crystal & space group & system & functional & result & measured \\
\hline
Te1 Zr1 & P-6m2 & - & DFT-PBE & lowest optical-branch frequency at the BZ center (negative for an imaginary mode) 195.1 1/cm & - \\
hexagonal ZnTe & P6$_{3}$mc & +2.4% strain applied along the [0001] axis & DFT-PBEsol & lowest optical-branch frequency at the BZ center (negative for an imaginary mode) 41.97 1/cm; mean phonon thermal conductivity κ$_{ph}$ at a temperature of 300 K 16.53 W/m·K; lattice thermal conductivity perpendicular to the c axis at room temperature 16.78 W/m·K; κ$_{L}$,c(300 K) 16.03 W/m·K; κ$_{l}$,avg (300 K, no isotope scattering) 17.13 W/m·K & unstrained ZnTe (F-43m): thermal conductivity 0.18 W/(cm K) (300 K, lattice part), thermal conductivity 18 W/(m K) (300 K) \\
Ba1 P2 Pb2 & P-3m1 & - & DFT (LDA) & lowest optical-branch frequency at the BZ center (negative for an imaginary mode) 57.89 1/cm & - \\
HfMoN & P3m1 & - & DFT-PBEsol & lowest optical-branch frequency at the BZ center (negative for an imaginary mode) 138.5 1/cm & - \\
Al2 Ru3 Ti1 & P-3m1 & - & MACE-MPA-0 (machine-learned potential) & lowest optical-branch frequency at the BZ center (negative for an imaginary mode) 159.6 1/cm & - \\
WMo3Ni2Pt2 & Pmm2 & - & PET-OMat-S (machine-learned potential) & lowest optical-branch frequency at the BZ center (negative for an imaginary mode) 89.19 1/cm & - \\
β-Sn & I41/amd & at 1.5 GPa & DFT-PBEsol & lowest optical-branch frequency at the BZ center (negative for an imaginary mode) 44.82 1/cm & - \\
Ag2 Al1 Cu1 & P3m1 & - & DFT (r2SCAN) & lowest optical-branch frequency at the BZ center (negative for an imaginary mode) 56.61 1/cm & - \\
cubic Na$_{3}$SbSe$_{4}$ & - & -1.2% (001) biaxial strain & DFT-PBE & lowest optical-branch frequency at the BZ center (negative for an imaginary mode) 58.64 1/cm & - \\
C & Fd-3m & +0.8% (001) biaxial strain & DFT-PBEsol & lowest optical-branch frequency at the BZ center (negative for an imaginary mode) 1290 1/cm; mean phonon thermal conductivity κ$_{ph}$ at a temperature of 300 K 2229 W/m·K; lattice thermal conductivity perpendicular to the c axis at room temperature 2223 W/m·K; κ$_{L}$,c(300 K) 2240 W/m·K; κ$_{l}$,avg (300 K, no isotope scattering) 3103 W/m·K & unstrained C (diamond, Fd-3m): thermal conductivity 2000 W/(m K), thermal conductivity 2000 W/(m K) (type I) \\
As5 Br4 Ca10 Cl1 & R-3m & - & PET-OMat-S (machine-learned potential) & lowest optical-branch frequency at the BZ center (negative for an imaginary mode) 19.31 1/cm & - \\
8H-ZnS & P63mc & +4.5% uniaxial strain along [0001] & DFT (r2SCAN) & lowest optical-branch frequency at the BZ center (negative for an imaginary mode) 33.82 1/cm; relative permittivity ε$_{r}$ (electronic contribution, averaged over directions) 5.454; long-wavelength index of refraction (isotropic average) 2.336 & unstrained ZnS (phase not stated): refractive index 2.37 (single value); unstrained ZnS (zincblende, F-43m): electronic permittivity 5.07 \\